{"compound": "Te2O3F2", "space_group": "P-1", "method": "r2SCAN+rVV10", "remark": "without LO-TO splitting", "highest zone-center phonon [cm-1]": 733}
{"compound": "zinc germanium nitride (ZnGeN2)", "space_group": "P63/mmc", "experiment": "ZnGeN2 (Pna21): highest zone-centre phonon = 785.9 cm⁻¹ (single crystal, polarized micro-Raman)", "method": "DFT (r2SCAN)", "remark": "without LO-TO splitting", "highest zone-center phonon [cm-1]": 986}